Computed values

Ba₅CaGa₄ in C2/m
functional: r²SCAN
E_above_hull: 57 meV atom⁻¹
energy of cohesion: 2.72 eV per atom
density of states at the Fermi level: 0.28 per eV per atom
γ_bare: 6.6 mJ/(mol K²)
calculated density: 4.11 g/cm³

MgTi6S12 in C2/m
functional: r²SCAN
E_above_hull: 1 meV atom⁻¹
energy of cohesion: 4.99 eV per atom
density of states at the Fermi level: 0.48 per eV per atom
γ_bare: 21.3 mJ/(mol K²)
calculated density: 3.11 g/cm³

TaV₂Ge₆ in C222
functional: r²SCAN
E_above_hull: 92 meV atom⁻¹
energy of cohesion: 4.65 eV per atom
density of states at the Fermi level: 0.38 per eV per atom
γ_bare: 8.01 mJ/(mol K²)
calculated density: 8.82 g/cm³
E_form (SOC): -0.140 eV per atom

Ba₄GeP₄ in P4̄3n
functional: r²SCAN+rVV10
vib. entropy (50 K): 52.2 J/(mol K)
vib. entropy (100 K): 136.8 J/(mol K)
vib. entropy (200 K): 261.9 J/(mol K)
vib. entropy (298 K): 344.7 J/(mol K)
vib. entropy (600 K): 496.8 J/(mol K)
vib. entropy (1000 K): 611.1 J/(mol K)

MoRuNi in P2₁/m, (010) face, 4.2 Å thick film
functional: PBEsol+DMFT
electronic specific heat coefficient: 11.826 mJ/(mol K²)

Zr4ZnInC2 in P-6m2
functional: r²SCAN
E_above_hull: 67 meV atom⁻¹
energy of cohesion: 5.93 eV per atom
density of states at the Fermi level: 0.65 per eV per atom
γ_bare: 12.24 mJ/(mol K²)
calculated density: 6.66 g/cm³

WC-type NbN, at 7.5 GPa
functional: r²SCAN
frequency of the lowest Γ-point optical mode (negative values denote imaginary frequencies): 539.3 cm^-1
linear CTE α_avg (300 K): 3.752 ×10⁻⁶ K⁻¹
CTE perpendicular to c at room temperature: 3.917 ×10⁻⁶ K⁻¹
αc at room temperature: 3.423 ×10⁻⁶ K⁻¹
overall Grueneisen parameter (T = 300 K): 1.459
constant-pressure heat capacity (Cp) at room temperature: 35.98 J/(mol K)
experimental value: NbN (cubic B1, Fm-3m) at ambient pressure: linear thermal expansion coefficient = 10 10⁻⁶/K (273 to 1273 K); NbN (cubic, Fm-3m) at ambient pressure: linear thermal expansion coefficient = 10.1 10⁻⁶/K (293 to 1273 K); NbN (fcc, Fm-3m) at ambient pressure: linear thermal expansion coefficient = 10.1 10⁻⁶/K; NbN (phase not stated) at ambient pressure: heat capacity = 43.35 J/(mol K) (298 K)

ZrZnGa in P6̄m2
functional: r²SCAN
E_above_hull: 11 meV atom⁻¹
energy of cohesion: 3.88 eV per atom
density of states at the Fermi level: 0.36 per eV per atom
γ_bare: 2.55 mJ/(mol K²)
calculated density: 7.34 g/cm³

Mo₂Zn in P3̄m1, (101̄0) face, 7.7 Å thick film
functional: PBEsol+DMFT
electronic specific heat coefficient: 7.575 mJ/(mol K²)

BaPb5S6 in C2/m
functional: r²SCAN+rVV10
Cv(50 K): 150 J/(mol K)
Cv(100 K): 232 J/(mol K)
Cv(200 K): 278 J/(mol K)
Cv(298 K): 289 J/(mol K)
Cv(600 K): 296 J/(mol K)
Cv(1000 K): 299 J/(mol K)

Ru₅NiIr₅Co in Imm2
functional: PBEsol+DMFT
electronic specific heat coefficient: 40.70 mJ/(mol K²)

amorphous Al50Si50 oxynitride with 10% N
functional: r²SCAN+rVV10
remark: a learned potential made the glass
vibrational entropy at 300 K: 1.59 k_B per atom
ZPE: 99.0 meV atom⁻¹

MoNiP in Pnma
functional: r²SCAN
E_above_hull: 33 meV atom⁻¹
energy of cohesion: 5.10 eV per atom
density of states at the Fermi level: 0.70 per eV per atom
γ_bare: 4.98 mJ/(mol K²)
calculated density: 8.46 g/cm³
experimental value: MoNiP (ordered Fe2P (C22) type, P-62m): density = 8.26 g/cm³ (measured density)

monticellite (CaMgSiO₄) in Pnma
functional: r²SCAN, quasi-harmonic to first order, at constant pressure, with the electrons' part, if any
CP (r²SCAN, T = 300 K): 123.2 J/(mol K)
experimental value: heat capacity = 29.4 cal/(mol K) (298 K)

RbBa₂(N₃)₅ in P2/c
functional: r²SCAN
vib. entropy (50 K): 59 J/(mol K)
vib. entropy (100 K): 167 J/(mol K)
vib. entropy (200 K): 335 J/(mol K)
vib. entropy (298 K): 452 J/(mol K)
vib. entropy (600 K): 691 J/(mol K)
vib. entropy (1000 K): 891 J/(mol K)

Co₂AlSi₂ in P3̄m1, +0.75% isotropic strain within the (101̄0) plane
functional: PBEsol+DMFT
electronic specific heat coefficient: 3.910 mJ/(mol K²)

ScPd₂Pt in P4/mmm
functional: r²SCAN
E_above_hull: 0.0 meV atom⁻¹
energy of cohesion: 5.44 eV per atom
density of states at the Fermi level: 0.60 per eV per atom
γ_bare: 5.68 mJ/(mol K²)
calculated density: 11.97 g/cm³
E_form (SOC): -0.944 eV per atom

BaNdCuO₂(BO₃) in P4bm
functional: r²SCAN
Cv(50 K): 34.2 J/(mol K)
Cv(100 K): 84.6 J/(mol K)
Cv(200 K): 141.3 J/(mol K)
Cv(298 K): 169.2 J/(mol K)
Cv(600 K): 203.4 J/(mol K)
Cv(1000 K): 216.0 J/(mol K)

TaIrCoZn in F-43m
functional: PBEsol+DMFT
electronic specific heat coefficient: 18.220 mJ/(mol K²)

Ni₂Te in Cmcm, +1% isotropic strain within the (010) plane
functional: PBEsol+DMFT
electronic specific heat coefficient: 11.538 mJ/(mol K²)

La₆Co₂C in C2/m
functional: r²SCAN+rVV10
E_above_hull: 87 meV atom⁻¹
energy of cohesion: 4.80 eV per atom
density of states at the Fermi level: 0.67 per eV per atom
γ_bare: 14.31 mJ/(mol K²)
calculated density: 6.17 g/cm³

CaLaPd₄Ge₂ in P6̄m2
functional: r²SCAN
E_above_hull: 94 meV atom⁻¹
energy of cohesion: 4.53 eV per atom
density of states at the Fermi level: 0.55 per eV per atom
γ_bare: 10.32 mJ/(mol K²)
calculated density: 7.74 g/cm³

Co₇NiSi₁₆ in Fm3̄m
functional: r²SCAN
vib. entropy (50 K): 14 J/(mol K)
vib. entropy (100 K): 82 J/(mol K)
vib. entropy (200 K): 290 J/(mol K)
vib. entropy (298 K): 473 J/(mol K)
vib. entropy (600 K): 854 J/(mol K)
vib. entropy (1000 K): 1152 J/(mol K)

Cr₂FeRh₉ in P4/mmm
functional: r²SCAN
E_above_hull: 8 meV atom⁻¹
energy of cohesion: 5.19 eV per atom
density of states at the Fermi level: 0.85 per eV per atom
γ_bare: 24.1 mJ/(mol K²)
calculated density: 11.1 g/cm³

YMgSi₂ in I4₁/amd
functional: r²SCAN
E_above_hull: 40 meV atom⁻¹
energy of cohesion: 4.31 eV per atom
density of states at the Fermi level: 0.26 per eV per atom
γ_bare: 2.48 mJ/(mol K²)
calculated density: 3.56 g/cm³

Sc₁₂Co₆Al in Im3̄
functional: PBEsol+DMFT at 600 K with a fixed double counting
magnetic-ion contribution to the states at the poorer edge of the DMFT gap (0 if there is no gap or a wide band sets it): 0.00 %
electronic heat capacity coefficient by DMFT: 46 mJ/(mol K²)

Ba₂IrO₃ in Immm
functional: r²SCAN, harmonic, at constant volume
isochoric heat capacity at 298 K from r2SCAN harmonic lattice dynamics: 129.6 J/(mol K)

Ag₂ScInO₄ in P3̄m1
functional: r²SCAN
vib. entropy (50 K): 24.8 J/(mol K)
vib. entropy (100 K): 66.4 J/(mol K)
vib. entropy (200 K): 139.2 J/(mol K)
vib. entropy (298 K): 198.4 J/(mol K)
vib. entropy (600 K): 323.2 J/(mol K)
vib. entropy (1000 K): 421.6 J/(mol K)

Sr₂CaZn₂Ge₂ in R3̄m
functional: r²SCAN+rVV10
E_above_hull: 88 meV atom⁻¹
energy of cohesion: 3.04 eV per atom
density of states at the Fermi level: 0.32 per eV per atom
γ_bare: 5.32 mJ/(mol K²)
calculated density: 4.21 g/cm³

LaVO₄ in I4₁/a, initially I41/a
functional: PBEsol
frequency of the lowest Γ-point optical mode (negative values denote imaginary frequencies): 104.8 cm^-1
linear CTE α_avg (300 K): 6.751 ×10⁻⁶ K⁻¹
overall Grueneisen parameter (T = 300 K): 1.148
constant-pressure heat capacity (Cp) at room temperature: 115.08 J/(mol K)
S(298.15 K): 124.68 J/(mol K)
experimental value: LaVO4 (P21/c): linear thermal expansion coefficient = 9.74 10⁻⁶/K (303 to 1173 K, high-temperature powder XRD)

TiNb2Al9 in P-3m1
functional: r²SCAN
linear CTE α_avg (300 K): 10.44 ×10⁻⁶ K⁻¹
overall Grueneisen parameter (T = 300 K): 1.686
constant-pressure heat capacity (Cp) at room temperature: 272.4 J/(mol K)
S(298.15 K): 282.5 J/(mol K)

SrRh₆Se₈ in R3̄
functional: r²SCAN
E_above_hull: 103 meV atom⁻¹
energy of cohesion: 4.26 eV per atom
density of states at the Fermi level: 0.45 per eV per atom
γ_bare: 15.9 mJ/(mol K²)
calculated density: 7.25 g/cm³